Computed values

formula & space group & system & experiment & method & remark & result \\
\hline
Zr2NbB6 & P6/mmm & - & - & DFT (PBEsol) & - & lowest zone-centre optic mode frequency (negative when imaginary) 236.9 1/cm; ρph(300 K) in the ab plane 6.025 μΩ-cm; phonon contribution to the c-axis resistivity at 300 K 6.556 μΩ-cm; electron-phonon coupling parameter 0.305; electron mean free path (EMFP) at 300 K 17.66 nm \\
L1₂-ordered AgPt₃ & - & +1.6% strain applied along the [001] axis & - & EAM (force field) & - & lowest zone-centre optic mode frequency (negative when imaginary) 95.41 1/cm \\
CoCrPd₂ & P4/mmm & - & - & HISS & doubtful: it relaxed to a cell whose proportions differ from the given one's by over 8% & lowest zone-centre optic mode frequency (negative when imaginary) 104.8 1/cm \\
OTi₄ & Pm3̄m & cell parameters taken from Zr₄O & - & DFT (PBEsol) & - & lowest zone-centre optic mode frequency (negative when imaginary) 66.44 1/cm \\
YTlPbI6 & P312 & - & - & hybrid DFT (HSE06) & - & lowest zone-centre optic mode frequency (negative when imaginary) 12.72 1/cm \\
1T-tin diselenide & - & +1.5% isotropic strain within the (0001) plane & unstrained SnSe2 (P-3m1): thermal conductivity 6.9 W/(m K) (single crystal, in the basal plane, 300 K, laser flash), thermal conductivity 0.9 W/(m K) (single crystal, along c, 300 K, laser flash) & rev-vdW-DF2 & - & lowest zone-centre optic mode frequency (negative when imaginary) 121.9 1/cm; directionally averaged lattice thermal conductivity κL at 300 K 3.869 W/mK; basal-plane (⊥ c) lattice thermal conductivity at T = 300 K 5.407 W/mK; lattice thermal conductivity κL along c at 300 K 0.793 W/mK; lattice thermal conductivity (κxx + κyy + κzz)/3 at 300 K with one isotope per element 3.920 W/mK \\
CaCs₂H₆Sr & Fm3̄m & - & - & PET-MAD-S 1.6 (machine-learned potential) & - & lowest zone-centre optic mode frequency (negative when imaginary) 73.47 1/cm \\
InIr₃ & Pm3̄m & cell parameters taken from Pt₃In & - & DFT (PBEsol) & - & lowest zone-centre optic mode frequency (negative when imaginary) 78.24 1/cm \\
CGeSn₄ & Cm & at 1.5 GPa & - & DFT (PBEsol) & - & lowest zone-centre optic mode frequency (negative when imaginary) 23.98 1/cm \\
Ag₂NiSnTe₄ & I4̄2m & - & - & SevenNet-l3i5 (machine-learned potential) & - & lowest zone-centre optic mode frequency (negative when imaginary) 26.03 1/cm \\
HgNa₂S₄Si & I4̄2m & -3% strain applied along the [110] axis & - & PET-OMAD-S (machine-learned potential) & - & lowest zone-centre optic mode frequency (negative when imaginary) 32.32 1/cm \\
GeSr₄Te₅ & I4/mmm & - & - & DFT (PBEsol) & - & lowest zone-centre optic mode frequency (negative when imaginary) -119.1 1/cm \\
HfSe₂Te₂V & P3̄m1 & - & - & r2SCAN+D3(BJ) & - & lowest zone-centre optic mode frequency (negative when imaginary) 28.55 1/cm \\
BaP₂Ti & R3̄m & cell parameters taken from BaZrP₂ & - & hybrid DFT (HSE06) & - & lowest zone-centre optic mode frequency (negative when imaginary) 84.03 1/cm \\
MgNScZr₂ & P4/mmm & - & - & DFT (PBEsol) & - & lowest zone-centre optic mode frequency (negative when imaginary) 182.4 1/cm; ρph(300 K) in the ab plane 24.56 μΩ-cm; phonon contribution to the c-axis resistivity at 300 K 19.22 μΩ-cm; electron-phonon coupling parameter 0.269; electron mean free path (EMFP) at 300 K 7.530 nm \\
CaMn₂P₂ & P3̄m1 & +1.5% strain applied along the [0001] axis & - & DFT (PBEsol) & - & lowest zone-centre optic mode frequency (negative when imaginary) 154.7 1/cm \\